Calculations on a neutral N vacancy in RaHN in I4mm (24-atom cell) with HSE06 yield a calculated widest DOS gap near the Fermi level E_F of 2.026 eV and a calculated energy gap between occupied and unoccupied states of 0.000 eV.

Calculations on tetragonal Ru1 Sn2 in I4/mcm with LDA yield a volume of 19.1 Å^3/atom. In experiments on it, the volume is 19.37 Å³/atom (diffraction).

Calculations on monoclinic Mn2 Na3 O6 Sb1 in C2/m (at a temperature of 300 K) with r2SCAN+U yield a cubic-to-harmonic force ratio in percent at classical thermal displacements of 18, a percent of heat-carrying phonon scattering due to four-phonon processes of 10 and a wave-like tunneling share of κ_L in percent of 6.

With r2SCAN+rVV10 with HSE06 band edges, we obtain for a bromine dopant on a selenium site (BrSe) in triclinic Ge1 K2 Se3 in P-1 (Wyck. 2i, x/a = 0.37, y/b = 0.81, z/c = 0.92) a luminescence band width at 300 K for capture of a hole by the defect with charge 0 of 0.51 eV.

With HSE06 + spin-orbit coupling, we obtain for MgPt3O6 in Cmmm an undoped electrical conductivity over relaxation time at 600 K of 0.00024 ×10¹⁸ per Ω m s and an undoped electrical conductivity over relaxation time at 900 K of 0.020 ×10¹⁸ per Ω m s.

With B1WC, we obtain for NaNbS2 in P-6m2 (-3% biaxial strain in the (0001) plane) a calculated bandgap energy of 1.26 eV.

Calculations on N on O's site next to interstitial H in rutile SnO2 in P42/mnm with HSE06 (remark: N_O–H_i(+5) may not be converged; the host may rearrange around N_O–H_i(+5); N_O(+5) can rearrange into a lower defect; N_O(+5) may not be converged; the host may rearrange around N_O(+5)) yield a binding energy (Fermi level at the valence band maximum, energy released on pairing) of -1.37 eV.

With r2SCAN+rVV10, we obtain for KAgTiBr6 in P-31c a minimum Ti–Br interatomic distance of 2.52 Å, a minimum Ag–Br interatomic distance of 2.84 Å and a minimum K–Br interatomic distance of 3.21 Å.

Calculations on monoclinic Ba2 Ge1 S2 Te2 in P21/m with r2SCAN+rVV10 yield an average Bader volume of Ba of 27.4 Å^3, an average Bader volume of Ge of 15.7 Å^3, an average Bader volume of Te of 46.4 Å^3 and an average Bader volume of S of 29.8 Å^3.

With r²SCAN, we obtain for rhombohedral Ba2 Ca1 in R-3m a calculated bandgap energy of 0.00 eV.

With r2SCAN shifted to the HSE06 gap, we obtain for Li4Ga3Si3O12Br in P-43n an optical absorption edge at 10 μm⁻¹ (direct transitions only) of 7.14 eV, an α_direct at λ = 589 nm of 0.00 per μm and an ideal solar cell efficiency for a 0.5 μm thick absorber with direct absorption only of 0.0 %.

Calculations on rhombohedral Pt1 Si2 Sr1 in R-3m with PBEsol yield a direction-averaged ρλ of 17.81 10⁻¹⁶ Ω m², a ρλ figure of merit for basal-plane transport of 14.51 10⁻¹⁶ Ω m², a ρλ along the c-axis of 32.76 10⁻¹⁶ Ω m², a Poisson's ratio (Hill) of 0.343, a polycrystalline P-wave velocity of 4.298 km/s and a transverse sound velocity v_t of the polycrystalline aggregate of 2.103 km/s.

Calculations on cubic Co1 Ni7 in Fm-3m with r²SCAN yield a λ_dip (reflectance) of 460 nm and a reflectance at the dip of 64 %.

With r²SCAN, we obtain for ScWN3 in R3c (remark: signs depend on the cell's orientation) a second-order NLO tensor element d33 of -95.7 pm/V, a second-order NLO tensor element d22 of 19.2 pm/V and a second-order NLO tensor element d31 of -10.5 pm/V.

With r²SCAN, we obtain for Pt8Zn in I4/mmm an absorptive part ε_2 of the interband dielectric function averaged from 800 to 2500 nm of 57.

With r²SCAN, we obtain for orthorhombic H2 O3 P1 Tl1 in Pna21 an average second-order on-site IFC of Tl atoms of 39 N/m, an average second-order on-site IFC of H atoms of 171 N/m, an average second-order on-site IFC of P atoms of 962 N/m and an average second-order on-site IFC of O atoms of 360 N/m.

With a hybrid's calculation of manganese's light (HSE06 ΔSCF on r2SCAN+U's structure, scaled to measurement), we obtain for monoclinic Br4 Cd1 Pb1 in P2/c an E_em(Mn²⁺) of 1.94 eV.

Calculations on monoclinic Ag2 Au8 Sn1 in C2/m with r²SCAN yield a single-crystal elastic constant C46 of 0.5 GPa.

Calculations on tetragonal Au1 W1 Zr2 in P4/mmm with PBEsol yield an E_form of -0.28 eV atom⁻¹.

Calculations on Ba0.5Sr0.5HfO3/PbSnO3 on PbSnO3(001) with a dielectric-dependent hybrid + spin-orbit coupling (remark: this method failed a lab check: barrier for electrons) yield a CBM of PbSnO3 relative to Ba0.5Sr0.5HfO3 of -2.041 eV.

Calculations on a HfOs contact on InAs(001) with r²SCAN yield a specific interface energy γ_i of 0.72 J/m^2.

Calculations on monoclinic Ac2 In1 O6 Tb1 in P21/c with HSE06 (remark: 4f levels left out) yield a calculated bandgap energy of 5.07 eV.

Calculations on Ba on In2AsP(001) with r²SCAN yield a specific interface energy γ_i of -3.07 J/m^2.

Calculations on monoclinic Au2 Ga5 Sr1 in C2/m with r²SCAN yield a G of 27.6 GPa, an E of 73.0 GPa, a Poisson ratio of 0.32, a mass density of 8.59 g/cm³, a hydrostatic bulk modulus of 65.8 GPa and an elastic anisotropy index Aᵁ of 0.74.

With HSE06, we obtain for monoclinic Am1 Nb1 O6 Sr2 in P21/c a calculated bandgap energy of 2.76 eV.

With r²SCAN, we obtain for takedaite (Ca3(BO3)2) a fixed-lattice dE_VBM/dT at 300 K of 0.48 meV/K, a ZPR_v at fixed lattice constants of 355 meV and an electron–phonon renormalisation of the valence band maximum at 300 K with fixed lattice parameters of 431 meV.

With r²SCAN, we obtain for C15 YCo2 a saturation magnetic polarisation J_s of 0.50 T and a spin polarisation P(E_F) of -75 %. Experiment gives YCo2 (amorphous) a saturation moment per atom of 1.07 μB (approximate, moment per Co atom).

With r²SCAN, we obtain for a triclinic Ca1 O5 Si2(100) slab in P-1 (O termination above Si, O and O and, on the other side, O termination above CaO) a surface energy averaged over both terminations of 1.23 J/m^2, an energy of occupied surface states above the valence band maximum of 1.03 eV, an unoccupied surface-state position below the conduction band edge of 1.35 eV and a mean direction-averaged surface stress (tensile positive) of -0.4 N/m.

With HSE06 + spin-orbit coupling, we obtain for K2CdPb in Cmcm a c-axis electrical conductivity per relaxation time σ/τ of the undoped material at 300 K of 0.0059 ×10¹⁸ per Ω m s, a c-axis electrical conductivity per relaxation time σ/τ of the undoped material at 600 K of 0.62 ×10¹⁸ per Ω m s and a c-axis electrical conductivity per relaxation time σ/τ of the undoped material at 900 K of 3.9 ×10¹⁸ per Ω m s.

Calculations on orthorhombic C5H9N2O8Yb in C2221 with r2SCAN+rVV10 yield a B/G ratio of 3.06, a longitudinal wave speed c_L of 5.05 km/s, a transverse elastic wave velocity v_t of 2.41 km/s, a mean acoustic wave velocity of 2.71 km/s, a Θ_D of 375 K and a κ_L,min of 1.2 W/m·K.

Calculations on vacancy-ordered double perovskite Cs2TeBr6 with B3LYP yield a lattice parameter a of 11.538 Å. Experimentally, it has a = 10.888 Å.

With r2SCAN0, we obtain for orthorhombic Cu1 Rh1 S4 Si1 in Imma a calculated widest DOS gap near the Fermi level E_F of 2.608 eV and a calculated energy gap between occupied and unoccupied states of 2.608 eV.